First-principles data

## monoclinic Nb₂O₅ (niobia) in C2/m
DFT-r2SCAN results
remark: doubtful: a label or description may not fit the structure that was computed
computed energy band gap: 3.0 eV
lab value: Nb2O5 (phase not stated): band gap = 3.4 eV (approximate)

## tetragonal RaPr₂PdO₅ (radium praseodymium palladium oxide) in P4/mbm
DFT-HSE06 results
remark: 4f levels left out
computed energy band gap: 4.0 eV

## clinopyroxene CaZnGe₂O₆ in C2/c
DFT-HSE06 results
computed energy band gap: 4.5 eV

## orthorhombic NbRuPdCu intermetallic in Pmmm
DFT-HSE06 results
computed energy band gap: 0.0 eV

## monoclinic CuAl₂Br₈ (copper aluminum bromide) in C2/m
DFT-HSE06 results
computed energy band gap: 2.1 eV

## CuGeIrS4 in Imma
DFT-r2SCAN results
computed energy band gap: 0.8 eV

## orthorhombic MnSbO₄ in Cmmm
DFT-HSE06 results
computed energy band gap: 3.4 eV

## rutile stannic oxide, uniaxial strain ∥ [001]: +1.2%
QSGW results
computed energy band gap: 3.8 eV
lab value: unstrained SnO2 (P42/mnm): band gap = 3.6 eV (300 K, optical)